crystal, space group, experimental value, theory, S_vib at 50 K [J/(mol K)], S_vib at 100 K [J/(mol K)], S_vib at 200 K [J/(mol K)], S_vib at 298 K [J/(mol K)], S_vib at 600 K [J/(mol K)], S_vib at 1000 K [J/(mol K)]
La2GeO4(CO3), "P-1, No. 2", -, r2SCAN meta-GGA, 18, 63, 152, 222, 377, 506
In2GeS, "I-42d, No. 122", -, r2SCAN+rVV10, 25.6, 60.4, 114.4, 151.2, 218.8, 269.2
Ni2Co(PO4)2, "P21, No. 4", -, r2SCAN+U, 9, 43, 130, 207, 385, 537
Ag6(PF6)F6, "R-3, No. 148", -, r2SCAN meta-GGA, 144, 293, 509, 661, 963, 1199
ordered SrSe0.75S0.25, "R-3m, No. 166", -, r2SCAN+rVV10, 8.8, 28.6, 58.0, 76.8, 111.0, 136.4
C12H12CdCl2N2O2, "P-1, No. 2", -, r2SCAN+rVV10, 37, 112, 242, 344, 617, 899
rutile FeF2, P42/mnm, "standard entropy = 87 J/(mol K) (298.15 K, evaluated compilation)", r2SCAN+U, 4.5, 18.9, 49.5, 73.8, 122.1, 159.3
GdCuO3, "R-3c, No. 167", -, r2SCAN meta-GGA, 10.5, 32.5, 76.0, 112.5, 190.0, 251.0
HP-Bi2O3, -, Bi2O3 (P21/c): standard entropy = 151.5 J/(mol K) (298.15 K), r2SCAN meta-GGA, 23.0, 55.5, 109.0, 149.5, 229.5, 291.5
Fe2(SeO4)3, "R-3, No. 148", -, r2SCAN+U, 29, 94, 226, 337, 581, 784
BaCaV2O7, Pnma, -, r2SCAN meta-GGA, 28, 79, 175, 250, 411, 543
Ag4HfTe4, "I-42m, No. 121", -, r2SCAN+rVV10, 95.4, 203.4, 342.0, 428.4, 583.2, 697.5
Ta7Fe6, R-3m, -, r2SCAN meta-GGA, 35, 130, 299, 416, 636, 800
PdTiO4, "Cmmm, No. 65", -, r2SCAN meta-GGA, 3.6, 18.0, 58.8, 97.2, 184.8, 257.4
MgSb4Te7, P-3m1, -, r2SCAN+rVV10, 106, 253, 442, 557, 764, 917
KV3O8, "P21/m, No. 11", -, r2SCAN meta-GGA, 22, 67, 161, 239, 412, 554
SrNbF6, "R-3m, No. 166", -, r2SCAN meta-GGA, 42.4, 101.6, 194.4, 260.8, 390.4, 490.4
CoTeO4, "P21/c, No. 14", -, r2SCAN+U, 4.2, 21.0, 64.2, 103.8, 192.0, 264.0
Ag2FeF5, "Immm, No. 71", -, r2SCAN+U, 34.4, 90.4, 183.2, 250.4, 380.8, 480.0
ordered Sr0.5Ca0.5CO3, "Pmc21, No. 26", -, r2SCAN meta-GGA, 6.5, 26.0, 64.0, 93.5, 158.5, 214.5
AlTi2VO6, P1, -, r2SCAN+U, 3, 22, 85, 149, 296, 417
Sr2La2O5, Cmce, -, r2SCAN meta-GGA, 20.7, 74.7, 174.6, 249.3, 396.0, 508.5
RbDy2CuSe4, "Cmcm, No. 63", -, r2SCAN+rVV10, 48.0, 132.0, 251.2, 326.4, 464.0, 564.8
TiW3, "P4/mmm, No. 123", -, r2SCAN meta-GGA, 9.6, 38.4, 90.4, 126.4, 193.6, 244.0
Ag3Zn4F12, "Im-3, No. 204", -, r2SCAN meta-GGA, 61, 186, 410, 572, 884, 1123
SrMn6O11, "Cmc21, No. 36", -, r2SCAN+U, 14, 61, 189, 310, 578, 797
quadruple perovskite ErCu3Fe4O12, -, -, r2SCAN+U, 24, 86, 236, 372, 670, 914
SrCrAsO6, "P312, No. 149", -, r2SCAN+U, 12.6, 42.3, 106.2, 163.8, 294.3, 402.3
AgCuSb2Se4, "C2, No. 5", -, r2SCAN+rVV10, 70.4, 160.0, 281.6, 357.6, 494.4, 596.0
CoFeS2, "Aem2, No. 39", -, r2SCAN+rVV10, 10.4, 32.8, 76.8, 110.4, 176.0, 226.0
Ti2ZnC MAX phase, -, -, r2SCAN meta-GGA, 9.6, 28.0, 64.8, 94.4, 156.0, 205.2
InV2O6, P-1, -, r2SCAN+U, 9.0, 36.0, 102.6, 161.1, 292.5, 401.4